Computed values

Task: estimate the Boltzmann equation in r2SCAN, with Se's mass set to 32.1 result for La$_4$O$_4$Se$_2$S [Amm2] (temperature: 300, mass of: Se, mass: 32.1).
Answer: share of the lattice thermal conductivity that is tunnelling between modes at 300 K by the Boltzmann equation in r2SCAN, with one element's mass changed 4.96 %, share of the heat-carrying phonons' scattering that is by four-phonon collisions at 300 K by the Boltzmann equation in r2SCAN, with one element's mass changed 6.0 %, free path beyond which half of the heat is carried at 300 K by the Boltzmann equation in r2SCAN, with one element's mass changed 25.3 nm, lattice thermal conductivity along a at 300 K by the Boltzmann equation in r2SCAN, with one element's mass changed 4.79 W/(m K), lattice thermal conductivity along b at 300 K by the Boltzmann equation in r2SCAN, with one element's mass changed 6.40 W/(m K) and lattice thermal conductivity along c at 300 K by the Boltzmann equation in r2SCAN, with one element's mass changed 2.69 W/(m K)

Q: What does TPSS give for La$_3$MgN [Pm$\bar{3}$m]?
A: The energy of formation is -0.63 eV per atom.

Task: estimate the r2SCAN+rVV10 with HSE06 band edges result for Fm-3m Al(111) on P-3m1 CaMg2Bi2(0001) (remark: this method failed a lab check: a barrier's change between two metals on one substrate).
Answer: electron barrier 0.542 eV

Task: estimate the r2SCAN result for a neutral calcium vacancy defect (VCa) in Pt$_3$RhCa$_2$ [R$\bar{3}$m] (24-atom cell).
Answer: density of states within about 0.4 eV of the Fermi level 0.460 states/eV per atom

Task: estimate the HSE06 result for CsScS2 [P63/mmc] (at 0.5 GPa).
Answer: lattice constant a 3.865 Å, lattice constant c 15.79 Å, density 3.934 g/cm³, mean distance to the nearest neighbour 2.817 Å, shortest distance from Cs to its first shell of neighbours 3.405 Å and longest distance from Cs to its first shell of neighbours 3.405 Å

Task: estimate the HSE06 result for GeBr2 [P-3m1].
Answer: calculated band gap 2.98 eV

Task: estimate the r2SCAN result for Ta$_2$Tl$_3$K$_8$O$_6$F$_9$ [I4mm].
Answer: energy of formation -2.68 eV per atom

Task: estimate the r2SCAN result for SnNb$_2$Ta [P4$_2$/mmc].
Answer: unscreened plasma energy of free electrons 3.52 eV, sunlight absorbed by an opaque piece 41 %, daylight through a 10 nm film 19 % and mean interband ε2 from 800 to 2500 nm 42

Task: estimate the r2SCAN+rVV10 result for BiBa$_4$PO [I4mm].
Answer: energy above hull 2 meV/atom, cohesive energy 4.27 eV/atom, density 5.53 g/cm³ and formation energy with spin-orbit coupling -1.717 eV/atom

Task: estimate the r2SCAN result for MgGa5O8 [F-43m].
Answer: density 5.58 g/cm³, energy above competing phases 117 meV/atom, cohesive energy 4.84 eV/atom and states at Fermi level 0.09 per eV per atom

Q: What does r2SCAN give for the orthorhombic SnAg$_3$(001) surface (outermost layer AgSn, subsurface 2 Ag)?
A: The tensile surface stress averaged over directions is 1.1 N/m.

Task: estimate the r2SCAN+rVV10 result for BiAsSe$_3$ [P2$_1$/m].
Answer: calculated least direct gap with spin-orbit coupling 0.59 eV

Task: estimate the r2SCAN+rVV10 result for MgGeN$_2$(010) [Pna2$_1$] on BiGaO$_3$(001) [Pcca].
Answer: work of separation 2.11 J/m², shortest distance across 1.84 Å and interface dipole -0.63 eV

Q: What does r2SCAN+rVV10 give for LaCsTeBr$_2$ [Cmcm]?
A: The energy above hull is 87 meV/atom, the cohesive energy is 4.09 eV/atom, the density is 4.47 g/cm³ and the formation energy with spin-orbit coupling is -1.996 eV/atom.

Task: estimate the r2SCAN+rVV10 result for Ta$_2$O$_5$(111) [C2/c] on ScNbO$_4$(010) [P2/c].
Answer: work of separation 1.23 J/m², shortest distance across 2.05 Å and interface dipole 0.56 eV

Q: What does AMSET (on r2SCAN+U's bands) give for Hg$_2$MgSe$_3$ [Imm2]?
A: The mobility of electrons in the cell is 555.9 cm²/(V s) and the mobility of holes in the cell is 15.1 cm²/(V s).

Q: What does r2SCAN with spin–orbit coupling give for SnPtSe$_4$ [P2/m] (remark: The undoped crystal's own electrons and holes change the coefficient by 10 μV/K or more up to 10¹⁸ per cm³ at 600 K and up to 10¹⁹ at 900 K, and the second set's often at heavier doping and lower temperature too. Those values hang on the gap, and on giving electrons and holes the same relaxation time. r2SCAN usually makes a gap too narrow. HSE06 gives these bands a gap of 0.86 eV)?
A: The undoped carriers of each sign (300 K) is 1.3e+15 per cm³, the undoped carriers of each sign (600 K) is 7e+17 per cm³ and the undoped carriers of each sign (900 K) is 7.7e+18 per cm³.

Q: What does r2SCAN give for SnPdF$_6$ [R$\bar{3}$]?
A: The bulk modulus is 27 GPa.

Task: estimate the r2SCAN with spin–orbit coupling result for conduction electrons in Bi$_4$Sc$_2$Sr$_3$ [C2/m] (remark: The undoped crystal's own electrons and holes change the coefficient by 10 μV/K or more up to 10¹⁹ per cm³ at 300 K, up to 10²⁰ at 600 K and up to 10²¹ at 900 K, and the second set's often at heavier doping and lower temperature too. Those values, of which some even have their sign reversed, hang on the gap, and on giving electrons and holes the same relaxation time. r2SCAN usually makes a gap too narrow).
Answer: Seebeck coefficient at 300 K (doping 1e+18 per cm³) -67 μV/K, Seebeck coefficient at 300 K (doping 1e+19 per cm³) -441 μV/K, Seebeck coefficient at 300 K (doping 1e+20 per cm³) -271 μV/K and Seebeck coefficient at 300 K (doping 1e+21 per cm³) -93 μV/K

Q: What does r2SCAN shifted to the HSE06 gap give for TlAlMo$_2$O$_8$ (thallium aluminum molybdate) [P$\bar{3}$m1]?
A: The refractive index at long wavelengths is 1.94, the electronic permittivity is 3.76, the refractive index at 589 nm is 1.99, the birefringence at long wavelengths is 0.036, the birefringence at 589 nm is 0.036 and the Abbe number is 28.

Q: What does r2SCAN give for Ga$_2$BaSiS$_6$ [P1]?
A: The electron mass (at 16° from the normal to the ac plane) is 0.28 m_e, the electron mass (at 17° from c) is 0.76 m_e and the electron mass (at 12° from the normal to the bc plane) is 0.88 m_e.

Task: estimate the B3LYP result for NaGe$_3$P$_3$ [Pmc2$_1$].
Answer: calculated band gap 2.28 eV
In experiments on NaGe3P3 (Pmc21), the optical gap is 2.06 eV (at an unstated temperature, by diffuse reflectance).

Q: What does r2SCAN+U give for Ba₂TaWO₆ [Fm3̄m]?
A: The bulk modulus is 173 GPa.

Task: estimate the r2SCAN+rVV10 result for Sc2BiSe [P63/mmc].
Answer: density 6.74 g/cm³, cohesive energy 4.76 eV/atom and states at Fermi level 0.626 per eV per atom